[revTPSS] ScNbFe3Co (R3m): energy of formation = -0.18 eV per atom
[DFT-r2SCAN] CaMg3O4 (Cmmm, orthorhombic), at 600 K: lattice thermal conductivity = 6.8 W/(m K), isotopically pure lattice thermal conductivity = 6.8 W/(m K), lattice thermal conductivity in 100 nm grains = 5.5 W/(m K), lattice thermal diffusivity = 1.8 mm²/s, isochoric heat capacity = 3.70 MJ/(m³ K), heat capacity weighted anharmonic linewidth percent of frequency = 5.1
[DFT-r2SCAN] Rb3TlO3 (C2/m, monoclinic): mean electron mass = 0.49 electron masses
[r2SCAN+U+rVV10] RbNa2MnBr6 (P1, triclinic): electron density of states mass = 0.83 m_e, effective density of conduction states at 300 K = 1.9e+19 per cm³, distance to the conduction bottom of the other spin = 3.02 eV, hole mass = 6.3 m_e, hole density of states mass = 4.1 m_e, effective density of valence states at 300 K = 2.1e+20 per cm³
[DFT-r2SCAN] niobium dioxyfluoride (Cc, monoclinic): r2SCAN gap without the coupling = 2.78 eV [measured: NbO2F (alloy, Pm-3m): band gap 3.1 eV (diffuse reflectance)]
[r2SCAN+U shifted to the HSE06 gap] Tl2MnF5 (P4/mmm, tetragonal): refractive index at long wavelengths = 1.68, electronic permittivity = 2.82, refractive index at 589 nm = 1.70, birefringence at long wavelengths = 0.037, birefringence at 589 nm = 0.040, Abbe number = 41
[r2SCAN+U] ZnFe2(PO4)2 (C2/c): mean Bader charge (Zn) = 1.45 e, mean Bader charge (Fe) = 1.52 e, mean Bader charge (P) = 3.87 e, mean Bader charge (O) = -1.53 e
[DFT-r2SCAN] Sr2Cu3AuGe4 (P-4m2, tetragonal): interband ε2 (3 eV) = 9.8, interband ε2 (5 eV) = 6.9
[r2SCAN+D3(BJ)] CdGa4Sb4Se (Cm, monoclinic): calculated smallest direct gap = 0.360 eV
[DFT-r2SCAN] K2NiF4-type strontium orthotitanate: density = 5.01 g/cm³, energy above competing phases = -11 meV/atom, cohesive energy = 6.15 eV/atom [measured: density 4.7 g/cm³]
[DFT-r2SCAN] LaPtGe3 (I4mm): colour CIELAB (L*) = 80, colour CIELAB (a*) = 1, colour CIELAB (b*) = 3, colour CIELAB (C*) = 4
[DFT-r2SCAN] EuY3(PO4)4 (Cm): nearest neighbours (P–O) = 1.54 Å, nearest neighbours (Y–O) = 2.31 Å, nearest neighbours (Eu–O) = 2.34 Å
[DFT-r2SCAN] Ca3AuGa3Sn2 (P-62m, hexagonal): plasma frequency = 3.17 eV, rms Fermi velocity = 6.88 ×10⁵ m/s, resistivity times mean free path = 34.5 ×10⁻¹⁶ Ω m², lowest plasma frequency = 2.97 eV, highest plasma frequency = 3.54 eV, resistivity times mean free path along best axis = 26.5 ×10⁻¹⁶ Ω m²
[HSE06 + spin-orbit coupling] Ba3As2P (P-62m, hexagonal), electron carriers: highest power factor over relaxation time (with a coefficient of at least 100 microvolt per K, 600 K) = 15 ×10¹⁰ W/(m K² s)
[DFT-r2SCAN] ZrCu2Zn (P63/mmc, hexagonal): interband ε2 (0.5 eV) = 48, interband ε2 (0.75 eV) = 33, interband ε2 (1 eV) = 24, interband ε2 (1.25 eV) = 18, interband ε2 (1.5 eV) = 15, interband ε2 (2 eV) = 15
[DFT-PBEsol] Y2Pt5P2 (P4/mmm, tetragonal) (remark: without LO-TO splitting): top optical phonon = 427 cm⁻¹
[DFT-r2SCAN] CaPdPtSi2 (I-4m2, tetragonal): mean interband ε2 from 800 to 2500 nm = 35
[r2SCAN+rVV10] SnP2O3Cl8(010) slab (P-1, triclinic), Cl-terminated, with Cl, Cl and Cl beneath: outer atoms move out from slab middle (Cl) = -0.02 Å
[r2SCAN+D3(BJ)-ATM] HfGe2 (C2/c): density of states within about 0.4 eV of the Fermi level = 0.269 states/eV per atom
[r2SCAN+rVV10] Li3VSe4 (P-43m, cubic): electron density of states mass = 3.5 m_e, effective density of conduction states at 300 K = 1.7e+20 per cm³, distance to the next conduction band = 0.00 eV, hole mass = 1.6 m_e, hole density of states mass = 3.7 m_e, effective density of valence states at 300 K = 1.8e+20 per cm³
[r2SCAN+rVV10] HfTiMoAu (P4mm): mean Fermi velocity = 3.973 10⁵ m/s
[a hydrogen-like model (on r2SCAN+rVV10's band mass)] In3GaSb4 (P-43m, cubic), gallium self-interstitial (remark: a hydrogen-like estimate): defect's donor level, below the conduction-band bottom = 0.00 eV, defect's deepest level, from the nearer band edge = 0.00 eV
[r2SCAN + spin-orbit coupling] SrTiGeO5 (P21/c, monoclinic), p-type carriers: Seebeck coefficient at 900 K (doping 1e+18 per cm³) = 837 μV/K, Seebeck coefficient at 900 K (doping 1e+19 per cm³) = 638 μV/K, Seebeck coefficient at 900 K (doping 1e+20 per cm³) = 440 μV/K, Seebeck coefficient at 900 K (doping 1e+21 per cm³) = 242 μV/K
[r2SCAN+U] ZnFeF5 (P-1, triclinic): energy of formation = -2.57 eV per atom
[DFT-r2SCAN] lacunar spinel GaV4S8 (F-43m, cubic): bulk modulus = 81 GPa [measured: bulk modulus 116.3 GPa (single crystal, 295 K, single-crystal synchrotron X-ray diffraction in a diamond anvil cell)]
[DFT-r2SCAN] TbVB4 (Pbam, orthorhombic): field gradient Vzz (V) = 5.50 ×10²¹ V/m², field gradient's asymmetry (V) = 0.91, quadrupole coupling size (V) = 6.92 MHz, highest NQR line (V) = 1.35 MHz
[DFT-r2SCAN] Pb4S7O (R3, rhombohedral): energy of formation = -0.36 eV per atom
[DFT-r2SCAN] CaSO3 (P21/c): energy above hull = 85 meV/atom, cohesive energy = 5.03 eV/atom, density = 3.05 g/cm³
[r2SCAN+rVV10] Y8PtAs3Te4 (R-3m, rhombohedral): states at the Fermi level = 0.39 per eV per atom
[DFT-r2SCAN] B5C2N5(001) slab (P2/c, monoclinic): surface energy = 0.05 J/m²
[DFT-r2SCAN] CaPb2WO6 (P21/c): calculated least direct gap with spin-orbit coupling = 2.26 eV
[DFT-r2SCAN] Y2Fe3Ga9 (Cmcm, orthorhombic): mean Bader charge (Y) = 1.59 e, mean Bader charge (Fe) = -0.18 e, mean Bader charge (Ga) = -0.29 e